Uranium
Electron affinity: 30 kJ/mol